DFT results

[HSE06] Ta₃In₂Te₆ (R32, rhombohedral): volume = 28.6 Å³ per atom
[r2SCAN] MgSc₃C (Pm-3m, cubic): volume = 19.7 Å³ per atom
[r2SCAN] ZrTi4Zn (P4/mmm): volume = 17.7 Å³ per atom
[r2SCAN] Mg2Cd2Te3Se (C2): volume = 32.6 Å³ per atom
[r2SCAN] Mg₃Pd₂Al₇ (R-3m, rhombohedral): volume = 17.5 Å³ per atom
[PBEsol] Sc₂NbZn (P4/mmm, tetragonal): volume = 18.8 Å³ per atom
[HISS] Fe₅In (Cmmm, orthorhombic) (remark: doubtful): volume = 14.7 Å³ per atom
[r2SCAN+U+rVV10] TlCdCo₂Cl₈ (P-1, triclinic): volume = 24.9 Å³ per atom
[PBEsol] YHf₂Ta₆N₁₀ (Pm, monoclinic): volume = 11.6 Å³ per atom
[r2SCAN] Ca₃SiO (Imma, orthorhombic), under biaxial strain of -1.5% in the (010) plane: volume = 20.4 Å³ per atom [lab value: unstrained Ca3SiO (Pnma): volume = 20.98 Å³/atom (diffraction)]
[SevenNet-0+D3(BJ) (machine-learned potential)] orthorhombic perovskite YScO₃, uniaxial strain ∥ [100]: +1%: volume = 12.3 Å³ per atom
[r2SCAN] Y₂MgSnN (P4/mmm, tetragonal): volume = 20.3 Å³ per atom